DFT results

With r²SCAN, we obtain for ZrOs on 6H-SiC(000-1) an energy per unit interface area of 2.37 J m-2. Calculations on Rh2AuZn3 [Cmmm] with r²SCAN yield a shear modulus G of 71.2 GPa, an elastic modulus of 188 GPa, a Poisson's ratio (μ) of 0.32, a D_calc of 11.9 g/cm^3, a bulk modulus of elasticity of 176 GPa and a universal anisotropy index A^U of 0.62. With r2SCAN+rVV10, we obtain for C16H11N3 [P-1] a volume per atom of 9.9 Å3/atom. Experiment gives it a volume of 9.89 Å³/atom (293 K, diffraction). Calculations on the (100) surface of RbVO2(SeO4)·3H2O [P21] (ending in O (out of OSe) over H (out of OH), O (out of OH), O, Se (out of OSe) and H, from the bulk band edges) with HSE06 yield a CBM depth below vacuum of 4.08 eV.